Calculated properties

monoclinic yttrium molybdenum oxide Y₂Mo₄O₁₅ (No. 14) | HSE | V/N: 16 A^3/atom; vs experimental value: volume 15.79 Å³/atom (293 K, diffraction)
kesterite-type Cu₂Se₄SnZn, Y substituting for Sn (Y_Sn), 1/4 substitution | SOGGA | substitution energy: -2.3 eV